DFT results

Calculations on orthorhombic GeSi<sub>3</sub> in Pmm2 (at 1 GPa) with DFT (PBEsol) yield a hole effective mass (harmonic mean over directions) of 0.186 m_e. Calculations on tetragonal CaC<sub>2</sub> in I4/mmm (+1.6% biaxial strain in the (100) plane) with DFT (PBEsol) yield a lowest zone-center optical phonon frequency (negative if imaginary) of 229.8 cm-1. Calculations on Rh with rSCAN yield a DOS near E<sub>F</sub> (about ±0.4 eV) of 1.290 states/eV per atom. With DFT-LDA, we obtain for ordered BaAl₀.₅Ga₀.₅SiH in Cm an atomic volume of 19.6 A^3/atom. Calculations on rhombohedral InF<sub>3</sub> in R-3c with HSE06@PBE yield a calculated smallest valence-to-conduction band gap at the same k-point of 6.300 eV. Experimentally, InF3 (R-3c) has a band gap of 8.2 eV. Calculations on Cs2SnAs2 in Ibam with HSE06 hybrid DFT yield a calculated E<sub>g</sub>^dir of 2.00 eV. Calculations on KMnSb in P4/nmm with r²SCAN+rVV10 yield a largest site-resolved magnetic moment of 4.25 Bohr magnetons, a spontaneous magnetization of 0.00 T and an energy gain of the FM state over the most stable alternative spin configuration of -285 meV per magnetic atom. In the lab, KMnSb (P4/nmm) shows an ordered moment of 4.1 μB (powder, for Mn, 11 K, neutron diffraction). With rev-vdW-DF2, we obtain for 1T-TaSe<sub>2</sub> a net magnetic moment μ of 0.00 μB/atom. With r2SCAN meta-GGA, we obtain for LiCoSb in F-43m a theoretical density of 5.69 g/cc, an atomization energy per atom of 3.05 eV/atom and an electronic density of states at the Fermi level N(E<sub>F</sub>) of 0.45 per eV per atom. Calculations on monoclinic MgCd<sub>4</sub>O<sub>5</sub> in Cm (at 2.5 GPa) with DFT (PBEsol) (remark: doubtful: the gap is so narrow that the bands may be crossed or inverted) yield a calculated smallest valence-to-conduction band gap at the same k-point of 0.095 eV. Calculations on orthorhombic AcGeBi in Cmcm with r²SCAN+rVV10 yield an atomic volume of 30.7 A^3/atom. With PBEsol+DMFT at 600 K, paramagnetic, we obtain for cubic perovskite SrCoO3 in Pm-3m (double counting: following, kelvin: 600) a paramagnetic DMFT band gap of 0.0 eV, a largest screened local moment along one axis from paramagnetic DMFT of 2.1 Bohr magnetons and a largest single-axis instantaneous local moment from dynamical mean-field theory of 2.44 Bohr magnetons. With r2SCAN meta-GGA, we obtain for sulvanite-type Cu<sub>3</sub>TaS<sub>4</sub> a high-frequency dielectric constant ε<sub>∞</sub> (r2SCAN) of 5.97. With HSE06 hybrid DFT, we obtain for Ca2OF2 in P-3m1 a calculated E<sub>g</sub>^dir of 6.35 eV. Calculations on delta-Al3Ni2 in P-3m1 (at 6 GPa) with EAM (force field) yield an atomic volume of 12.9 A^3/atom. With SevenNet-l3i5 (machine-learned potential), we obtain for the (11-20) surface of rhombohedral CdGeN<sub>2</sub> in R3m (8.4 Å film) a surface energy per unit area of 0.53 J m-2. With r²SCAN+rVV10, we obtain for orthorhombic KCuAl<sub>2</sub>Se<sub>4</sub> in Ama2 a DOS effective mass of electrons m<sub>de</sub> of 0.25 m_e, an effective electron mass m<sub>n</sub>* in the direction of lowest mass of 0.24 m_e, a m*<sub>e</sub> along the heaviest axis of 0.29 m_e, an energy separation to the next conduction band at the CBM of 0.46 eV, a density of states effective mass of holes m<sub>dh</sub> of 2.16 m_e and a hole effective mass in the lightest direction of 0.30 m_e. With r2SCAN meta-GGA, we obtain for tetragonal WRu<sub>2</sub> in I4/mmm an atomic volume of 14.4 A^3/atom. With DFT (PBE), we obtain for tetragonal Cs<sub>3</sub>TiCl<sub>4</sub>F<sub>2</sub> in I4/mmm a net magnetic moment μ of 0.00 μB/atom. With r2SCAN meta-GGA, we obtain for KAlTe2 in I4/mcm an optical dielectric constant of 5.71. With WC, we obtain for rhombohedral VNbCN in R3m a calculated band gap E<sub>g</sub> of 0.00 eV. With r2SCAN meta-GGA, we obtain for monoclinic LaBi<sub>3</sub>O<sub>4</sub>S<sub>2</sub> in Pc a theoretical density of 8.01 g/cc and an atomization energy per atom of 4.45 eV/atom. With r²SCAN+D4, we obtain for rhombohedral BF<sub>3</sub> in R-3c an atomic volume of 12.4 A^3/atom. As measured, BF3 (P-1) has a volume of 14.54 Å³/atom (diffraction). Calculations on RbLi6Se3 in R-3m with r2SCAN meta-GGA yield a theoretical density of 2.55 g/cc, an E<sub>compound</sub> − E<sub>competing</sub> phases of 104 meV atom⁻¹, an atomization energy per atom of 2.96 eV/atom and an electronic density of states at the Fermi level N(E<sub>F</sub>) of 0.08 per eV per atom.